compound, symmetry, case, theory, result, experimental value
SnS, P213, temperature: 300, r2SCAN+rVV10, c-axis κ_lat at room temperature from first-principles Boltzmann transport (r²SCAN) 0.99 W/(m K), "SnS (Pnma): thermal conductivity 2.42 W/(m K) (single crystal, 300 K, light flash and DSC)"
Mg2CdZnS4, #8, -, PBEsol, reciprocal of the direction-averaged inverse hole effective mass 0.545 m₀; arithmetic mean of the Voigt and Reuss shear moduli 20.02 GPa; VRH Young's modulus 54.25 GPa; ν (Hill average) 0.355; longitudinal wave speed cL in a polycrystal 5.180 km s⁻¹, -
Ag2GeTe2Se, #36, free carriers (electrons), HSE06 + spin-orbit coupling, maximum S²σ/τ at room temperature for abs(S) ≥ 100 μV/K 1.2 ×10¹⁰ W/(m K² s); maximum S²σ/τ at 600 K for abs(S) ≥ 100 μV/K 13 ×10¹⁰ W/(m K² s), -
Sr2Cu3O4Cl2, #139, T = 300 K, r2SCAN, "a-axis phonon thermal conductivity κph 5.5 W/(m K); κL,b 5.5 W/(m K); κ_lat (c axis) 1.3 W/(m K)", -